Computed values

r²SCAN run on ordered HfS0.2Se1.8 (space group P3m1) finished: calculated direct band gap = 1.567 eV
evGW@r²SCAN run on strontium telluride (space group P6_3/mmc) finished: calculated direct band gap = 3.991 eV [experiment: SrTe (Fm-3m): smallest direct gap 3.6 eV (optical spectroscopy)]